Calculated properties

Crystal & Symmetry & Method & Result & measured \\
\hline
Cu$_6$Sn$_5$ with 6 of 12 Cu atoms replaced by Au and 4 of 10 Sn atoms by Zn & - & DFT (r2SCAN) & volume change on formation from the elements 1.18 %; formation energy -0.111 eV/atom; energy above competing phases 0.033 eV/atom & - \\
Y$_3$Pd$_4$Sn$_4$ & Immm & DFT (r2SCAN) & energy above hull (E$_{hull}$) 81 meV per atom; cohesive energy E$_c$ 4.62 eV/atom; DOS at the Fermi level 0.43 per eV per atom; bare electronic specific heat coefficient γ 11.2 mJ/(mol K²); calculated density 8.07 g cm⁻³; DFT+SOC formation energy -0.817 eV/atom & - \\
Rb2Zn2SbAs & P-6m2 & r²SCAN+rVV10 & energy above hull (E$_{hull}$) 27 meV per atom; cohesive energy E$_c$ 2.32 eV/atom; DOS at the Fermi level 0.009 per eV per atom; bare electronic specific heat coefficient γ 0.12 mJ/(mol K²); calculated density 4.53 g cm⁻³; DFT+SOC formation energy -0.504 eV/atom & - \\
NiV$_3$O$_8$ & P1 & r²SCAN+U & lattice vibrational entropy at 100 K 40 J/(mol K); lattice vibrational entropy at 200 K 125 J/(mol K); lattice vibrational entropy at 298 K 203 J/(mol K); lattice vibrational entropy at 600 K 377 J/(mol K); lattice vibrational entropy at 1000 K 521 J/(mol K) & - \\
Co4PdPt3 & P-6m2 & PBEsol+DMFT & coefficient of the T-linear term in the electronic heat capacity 224.88 mJ/(mol K²) & - \\
RuC$_4$O$_4$F$_6$ & P$\bar{1}$ & r²SCAN+rVV10 & constant-volume heat capacity (Cv, 50 K) 57 J/(mol K); constant-volume heat capacity (Cv, 100 K) 106 J/(mol K); constant-volume heat capacity (Cv, 200 K) 174 J/(mol K); constant-volume heat capacity (Cv, 298 K) 222 J/(mol K); constant-volume heat capacity (Cv, 600 K) 304 J/(mol K); constant-volume heat capacity (Cv, 1000 K) 344 J/(mol K) & - \\
SnS$_2$ (tin disulfide) & Fd$\bar{3}$m & DFT (r2SCAN) & constant-volume heat capacity (Cv, 50 K) 15.6 J/(mol K); constant-volume heat capacity (Cv, 100 K) 38.1 J/(mol K); constant-volume heat capacity (Cv, 200 K) 60.9 J/(mol K); constant-volume heat capacity (Cv, 298 K) 67.8 J/(mol K); constant-volume heat capacity (Cv, 600 K) 72.9 J/(mol K); constant-volume heat capacity (Cv, 1000 K) 74.1 J/(mol K) & SnS2 (P-3m1): heat capacity 70.11 J/(mol K) (298.15 K, evaluated compilation) \\
Y$_3$Al$_3$Cr$_2$O$_{12}$ & Ia$\bar{3}$d & r²SCAN+U & constant-volume heat capacity (Cv, 50 K) 26 J/(mol K); constant-volume heat capacity (Cv, 100 K) 108 J/(mol K); constant-volume heat capacity (Cv, 200 K) 264 J/(mol K); constant-volume heat capacity (Cv, 298 K) 354 J/(mol K); constant-volume heat capacity (Cv, 600 K) 452 J/(mol K); constant-volume heat capacity (Cv, 1000 K) 482 J/(mol K) & - \\